Calculated properties

- CoSb₃ skutterudite: hybrid DFT (HSE06) computed least direct gap 0.83 eV [expt.: band gap = 0.03 eV (skutterudite, ultraviolet photoemission spectroscopy)]
- rhombohedral HfNbSiN [R3m]: DFT (PBEsol) lowest optical phonon at the zone centre (negative if imaginary) 130.7 cm⁻¹
- orthorhombic FeGaZn [Pmmm]: DFT (PBEsol) magnetic moment 0.33 μB/atom
- rhombohedral K₃Cu(CN)₄ [R3c]: DFT (r2SCAN) rms displacement along one axis at 0 K (K) 0.071 Å, rms displacement along one axis at 0 K (Cu) 0.056 Å, rms displacement along one axis at 0 K (C) 0.075 Å, rms displacement along one axis at 0 K (N) 0.086 Å
- triclinic C₁₄H₁₁N₅ [P1̄]: r2SCAN+rVV10 energy above hull 215 meV/atom, cohesive energy 5.22 eV/atom, density 1.47 g/cm³
- tetragonal BaMgIrGa₂ [P4/mmm]: DFT (r2SCAN) states at the Fermi level 0.46 per eV per atom
- URu2Si2 [I4/mmm]: DFT (r2SCAN) mean interband ε2 from 800 to 2500 nm 27
- AlCo3 [Pm-3m], -1.5% biaxial strain in the (001) plane: PBEsol+SOC density of states within about 0.2 eV of the Fermi level 1.591 states/eV per atom, largest spin moment on one atom 1.325 μB, largest orbital moment on one atom, in size 0.081 μB
- tetragonal Nb₅Pd₄Si₄ [I4/m]: DFT (r2SCAN) interband ε2 (3 eV) 15, interband ε2 (5 eV) 11
- HfMnB4 [Pbam], double counting: fixed, bands: r2scan, kelvin: 300: r2SCAN+DMFT at 300 K with a fixed double counting, paramagnetic paramagnet's gap by DMFT 0.0 eV, mass enhancement by DMFT 1.25, electronic heat capacity coefficient γ by DMFT, per formula unit 4.5 mJ/(mol K²), paramagnet's largest lasting local moment along one axis by DMFT 0.10 μB, largest instantaneous local moment along one axis by DMFT 1.79 μB
- Mg4ZnO5 [R-3m]: DFT (PBEsol) lowest optical phonon at the zone centre (negative if imaginary) 112.8 cm⁻¹, mean electronic relative permittivity 3.490, mean lattice thermal conductivity at 300 K 13.40 W/(m K), lattice thermal conductivity across the c axis at 300 K 16.41 W/(m K), lattice thermal conductivity along the c axis at 300 K 7.360 W/(m K), mean lattice thermal conductivity at 300 K with a single isotope of each element 14.06 W/(m K)
- film of delafossite PtCoO₂ (0001) on rhombohedral Bi₂Se₃ (0001): r2SCAN+rVV10 with HSE06 band edges (remark: this method failed a lab check: a barrier's change between two metals on one substrate) hole barrier 1.07 eV
- Y2ZnRhO6 [P21/c]: DFT (r2SCAN) Neel temperature 39 K, mean field temperature 50 K, Curie Weiss temperature -5.7 K, magnon bandwidth 32 meV, fastest magnon speed 12 km/s, slowest magnon speed 6.4 km/s
- trigonal HgNpVI₆ [P312]: r2SCAN+U+rVV10 site moments (Np) 3.28 μB, site moments (V) 2.63 μB, site moments (I) -0.06 μB
- orthorhombic Y₃Bi₅O₈I₈ [Cmm2], Pb replacing Bi: the study of a defect (r2SCAN+rVV10, against HSE06's band edges, with one trapped carrier's self-interaction removed) defect's formation energy in mid-gap, under the growth that favours it 0.59 eV
- rhombohedral ScZrPt₂Sn₂ [R3m]: DFT (r2SCAN) interband ε2 (0.5 eV) 29, interband ε2 (0.75 eV) 13, interband ε2 (1 eV) 6.1, interband ε2 (1.25 eV) 3.4, interband ε2 (1.5 eV) 2.4, interband ε2 (2 eV) 2.2
- orthorhombic KCdRhF₆ [Imma]: DFT (r2SCAN) mean Bader charge (K) 0.94 e, mean Bader charge (Cd) 1.51 e, mean Bader charge (Rh) 1.68 e, mean Bader charge (F) -0.69 e
- tetragonal RbKPb₂Sb₂ [P4mm]: MACE-MPA-0 (machine-learned potential) lowest optical phonon at the zone centre (negative if imaginary) 30.17 cm⁻¹
- monoclinic ordered Sc₀.₁₂₅Ga₀.₈₇₅N [Cm], vacant N site, Wyckoff position 2a (0.76, 0, 0.65): r2SCAN with HSE06 band edges (remark: further charges may be stable) zero phonon line (electron capture at charge +2) 2.68 eV, relaxation energy (electron capture at charge +2) 0.78 eV, mean phonon energy (electron capture at charge +2) 41 meV, lower bound on the Huang Rhys factor (electron capture at charge +2) 19.2, classical barrier to nonradiative capture (electron capture at charge +2) 1.16 eV, emission peak if radiative (electron capture at charge +2) 1.90 eV
- triclinic CdZnSi₂SbP₃ [P1], under 4 GPa: MACE-MPA-0 (machine-learned potential) volume 21.6 Å³/atom
- tetragonal BaSrHfO₄ [I4mm]: DFT (r2SCAN) bulk modulus 125 GPa
- orthorhombic RuSbTe [Pmn2₁]: DFT (r2SCAN) bulk modulus 115 GPa
- monoclinic KAuCdTe₂ [P2/c]: DFT (PBEsol) computed smallest direct gap 1.973 eV
- ZrMnIr [Imma], (110) surface: DFT (r2SCAN) surface energy 2.29 J/m2
- tetragonal SrCrCoP₂ [I4̄m2]: DFT (r2SCAN) mean Bader basin volume (Sr) 18.4 Å³, mean Bader basin volume (Cr) 11.1 Å³, mean Bader basin volume (Co) 12.9 Å³, mean Bader basin volume (P) 22.9 Å³
- orthorhombic HfZrN [Pmn2₁]: DFT (r2SCAN) volume 15.7 Å³/atom
- orthorhombic Ti₅MnCo₆ [Cmmm]: DFT (r2SCAN) states at the Fermi level 0.46 per eV per atom
- monoclinic CaCoF₅ [P2₁/c]: hybrid DFT (HSE06) sizes of the largest moments within atomic spheres (Co) 3.17 μB, sizes of the largest moments within atomic spheres (F) 0.14 μB
- CmNi2 [Fd-3m]: hybrid DFT (HSE06) computed band gap 0.00 eV
- rhombohedral CdAlSbTe [R3m]: hybrid DFT (HSE06) computed least direct gap 1.78 eV, computed band gap with spin-orbit coupling 1.52 eV
- tetragonal Zr₂CrIn [P4/mmm]: DFT (r2SCAN) field gradient Vzz (Zr) 1.15 ×10²¹ V/m², field gradient's asymmetry (Zr) 0.00, quadrupole coupling size (Zr) 4.89 MHz, highest NQR line (Zr) 1.47 MHz, field gradient Vzz (Cr) 3.83 ×10²¹ V/m², field gradient's asymmetry (Cr) 0.00
- tetragonal Hf₄VBi₂ [I4/mcm]: DFT (r2SCAN) states at Fermi level with spin-orbit coupling 0.71 per eV per atom